Computed values

silver pyrotungstate in P-1 / r²SCAN / low-frequency dielectric constant 14.1
BeCdSSe in P-4m2 / PBEsol / low-frequency dielectric constant 9.8
RuAlBaO6 in P312 / r2SCAN and HSE06 / low-frequency dielectric constant 14.5
germanium(II) fluoride in P212121 / r2SCAN and r2SCAN+rVV10 / low-frequency dielectric constant 18.4
Sr2ScAlS5 in Cmc21 / r²SCAN / low-frequency dielectric constant 13.0
MgCa2AsSb in Cmc21, 4 GPa / r²SCAN / low-frequency dielectric constant 14.0
BeZnS2 in Pmc21 / r²SCAN / low-frequency dielectric constant 7.9
YKTe2 in P-3m1 / PBEsol / low-frequency dielectric constant 13.6
GaAl4P5 in I-4, +1% biaxial strain in the (110) plane / r²SCAN / low-frequency dielectric constant 10.0
La2SrSe2F4 in I4/mmm / r²SCAN / low-frequency dielectric constant 14.1
AuCs2As in Cmcm / PBEsol (remark: doubtful) / low-frequency dielectric constant 14.2
Ag3FrS2 in P-3m1 / PBEsol / low-frequency dielectric constant 7.3
PdCs2Sb2 in Cmcm / r2SCAN and r2SCAN+rVV10 / low-frequency dielectric constant 12.1
Al3CuP2Se2 in P-4m2, (001)-plane biaxial strain: +2% / PBEsol (remark: doubtful) / low-frequency dielectric constant 10.6
Tl3TaS4 in I-43m / PBEsol / low-frequency dielectric constant 19.0
KSeO2H in P21/m / r²SCAN / low-frequency dielectric constant 5.0
AgV2P3O11 in C2/c / r2SCAN+U and HSE06 / low-frequency dielectric constant 11.4
TaCsOBr4 in C2 / PBEsol / low-frequency dielectric constant 8.9
PdHg2Rb2Cl8 in C2/m / r2SCAN and r2SCAN+rVV10 / low-frequency dielectric constant 7.7
BeAlSiO4(OH) in P21/c / PBEsol / low-frequency dielectric constant 6.8; vs measured: static permittivity 6.64 (a mean over directions, by parallel-plate capacitance, on a single crystal)
InBa2SbTe5 in Pnma / r2SCAN and r2SCAN+rVV10 / low-frequency dielectric constant 38.6
CuHgSeCl in Pbam / r²SCAN / low-frequency dielectric constant 13.4
NaSr3RuO6 in R-3c / r2SCAN and HSE06 / low-frequency dielectric constant 14.1
BaCaMn2O5 in P4/mmm / r2SCAN+U and HSE06 / low-frequency dielectric constant 17.0